| compound | symmetry | case | method | remark | result | experiment |
|---|---|---|---|---|---|---|
| tetragonal zinc cyanamide | I-42d | - | r2SCAN | - | stiffness coefficient c11 80.8 GPa; stiffness coefficient c12 51.6 GPa; stiffness coefficient c13 98.2 GPa; stiffness coefficient c33 253 GPa; stiffness coefficient c44 23.7 GPa; stiffness coefficient c66 26.7 GPa | - |
| trigonal Sc2Mg | P-3m1 | - | r2SCAN | - | bare Drude plasma energy 3.31 eV; minimum unscreened ħω_p over polarizations 2.79 eV; first (lowest) plasmon energy 12.48 eV; −ε1/ε2 at 633 nm 0.17; fraction of incident sunlight absorbed by an opaque specimen 40 %; visible light transmission (VLT) through a 10 nm film 26 % | - |
| orthorhombic LaInO3 | Pnma | O vacancy, site 4c at 0.46 0.25 0.61, in the growth that favours it most | r²SCAN with HSE06 band edges | further charges may be stable | E_form at the VBM (q = +2) -3.64 eV; E_form at the VBM (q = +1) -0.97 eV; E_form at the VBM (q = 0) 1.82 eV | - |
| InGaZnO4 | P2/m | Sn on In's site next to a vacancy of Ga, an ordered alloy | HSE06 | Sn_In–v_Ga(+3) can rearrange into a lower defect; the host may rearrange around Sn_In–v_Ga(+3); the host may rearrange around v_Ga(0); v_Ga can rearrange into a lower defect | E_bind for Fermi energy at the valence band edge (positive = bound) 0.82 eV | - |
| Ba2BiTaO6 | C2/m | -1% uniaxial strain along [001] | HSE06 | - | calculated smallest valence-to-conduction band gap at the same k-point 3.595 eV | Ba2BiTaO6 (R-3): band gap = 3.2 eV (film, 40 nm, optical absorption) |
| tetragonal Ti2VAg | P42/mmc | - | PBEsol | - | C33 294.5 GPa; C44 62.16 GPa; Poisson's ratio (Voigt–Reuss–Hill average) 0.295; longitudinal wave velocity of the polycrystalline aggregate 5.960 km s⁻¹; aggregate shear-wave velocity VS 3.216 km s⁻¹; Debye temperature from elastic constants 429.9 K | - |
| tetragonal HfZrAu2Ge4 | P4mm | - | r2SCAN | - | bare Drude plasma energy 4.58 eV; minimum unscreened ħω_p over polarizations 4.09 eV; first (lowest) plasmon energy 16.40 eV; −ε1/ε2 at 633 nm 0.14; fraction of incident sunlight absorbed by an opaque specimen 38 %; visible light transmission (VLT) through a 10 nm film 18 % | - |
| monoclinic Ba2CN2Br2 (010) surface | C2/m | 4.6 Å film | LDA | - | E_vac − E_CBM 1.63 eV | - |
| ludwigite-type Ni2CoO2(BO3) | - | - | r²SCAN+U | - | E above hull 0.0 meV atom⁻¹; crystal density 5.51 g cm⁻³ | - |
| monoclinic BaGa2Si2O8 | C2/c | chromium atom occupying a gallium lattice site, site 8f at 0.13 0.43 0.89, in the growth that favours it most | r²SCAN with HSE06 band edges | - | defect formation enthalpy with the Fermi energy at midgap 1.15 eV | - |
| orthorhombic BiSb2Se4 | Cmcm | 121Sb Mössbauer spectrum | r²SCAN+rVV10 | - | Sb Mössbauer shift δ (w.r.t. InSb) -6.64 mm/s; Sb Mössbauer quadrupole coupling constant e²qQ -2.97 mm/s; EFG tensor eigenvalue Vzz for Sb 6.78 ×10²¹ V/m²; asymmetry parameter of the electric field gradient at Sb 0.59 | - |
| tetragonal V2W2CN | I-4m2 | - | HSE06 | - | calculated band gap Eg 0.00 eV | - |
| RhSbTe4 | P2/m | - | HSE06 | - | calculated band gap Eg 0.00 eV | - |
| Fm-3m ScAs(100) on Fm-3m MnO(100) | - | - | r²SCAN+rVV10 | this method failed a lab check: work of separation | work of separation (WoS) 0.890 J/m^2 | - |
| monoclinic Mg3Pd7As4 | C2/m | - | r2SCAN | - | bandwidth of hyperbolic dispersion 0.00 eV; average interband ε₂ between 800 and 2500 nm 31 | - |
| rhombohedral Na8UO6 | R-3 | at 600 K | r²SCAN+rVV10 | - | ω at 50% κph accumulation 47 cm-1; ω at 90% κph accumulation 86 cm-1 | - |